Computed values

formula & symmetry & system & lab value & method & volume per atom [Å³ per atom] \\
\hline
SnFeRu$_2$ & Fm-3m, cubic & - & volume 14.91 Å³/atom (diffraction) & PBE & 15.1 \\
cubic titanium(IV) carbide & - & at 9 GPa & TiC (Fm-3m) at ambient pressure: volume 10.13 Å³/atom (diffraction) & LDA & 9.4 \\
Nd$_3$Te$_4$ & I-43d, cubic & - & volume 29.95 Å³/atom (diffraction) & r2SCAN+rVV10 & 30.6 \\
spinel magnesium indate & - & - & - & r2SCAN & 12.8 \\
Si$_{17}$N$_{21}$ & C2/m, monoclinic & - & - & r2SCAN & 11.1 \\
ordered NiGe$_{0.5}$Si$_{0.5}$ & Pmm2, orthorhombic & - & - & PBEsol & 12.0 \\
GaPtSc & P-62m, hexagonal & - & - & r2SCAN & 17.2 \\
Ni$_3$Si (trinickel silicide) & Pm-3m, cubic & - & - & PET-OMAD-S (machine-learned potential) & 10.4 \\
Ba3Ag2AuBi3 & Cmcm & - & - & r2SCAN & 33.4 \\
Pd$_2$Mg$_5$Ca$_2$Na & P4/mbm, tetragonal & - & - & r2SCAN & 23.9 \\
NiLiP & P4/nmm, tetragonal & - & - & r2SCAN & 13.2 \\
MoV$_5$Ge$_2$B & Amm2, orthorhombic & - & - & r2SCAN & 13.0 \\
dhcp lanthanum metal & P6$_3$/mmc, hexagonal & - & volume 37.42 Å³/atom (diffraction) & r2SCAN & 37.3 \\
wurtzite zinc monoselenide & - & - & volume 22.39 Å³/atom (diffraction) & PBEsol & 22.3 \\
Ge3WN6 & P-31m & no spin & - & r2SCAN+rVV10 & 11.9 \\
Li4SiO4 & P-421c & - & - & HSE06 & 9.8 \\
Ca3PCl3 & Pm-3m & - & volume 26.22 Å³/atom (diffraction) & LDA & 24.3 \\
Mg2MnO4 & Cmmm & - & - & r2SCAN+U & 10.3 \\
Rh$_7$Ge & P-6m2, hexagonal & - & - & r2SCAN & 13.8 \\
CaAl2Ge2 & P-3m1 & - & volume 21.68 Å³/atom (293 K, diffraction) & r2SCAN & 21.5 \\
Mn$_2$CsSb$_2$ & I4/mmm, tetragonal & - & - & PBE & 30.6 \\
WMoCa$_2$O$_8$ & I-4, tetragonal & - & - & PBE & 13.5 \\
Pt$_2$Si (diplatinum silicide) & I4/mmm, tetragonal & at 7.5 GPa & Pt2Si (I4/mmm) at ambient pressure: volume 15.49 Å³/atom (diffraction) & r2SCAN & 15.0 \\
YAlO$_3$ (yttrium monoaluminate) & R-3c, rhombohedral & - & YAlO3 (P63/mmc): volume 12.34 Å³/atom (diffraction) & PET-OMAD-S (machine-learned potential) & 10.1 \\